{"compound": "cubic CaGeO3 perovskite", "space_group": "Pm-3m, #221", "method": "HISS", "volume per atom [Å3/atom]": 10.2, "measured": "CaGeO3 (Pnma): volume = 10.32 Å³/atom (diffraction)"}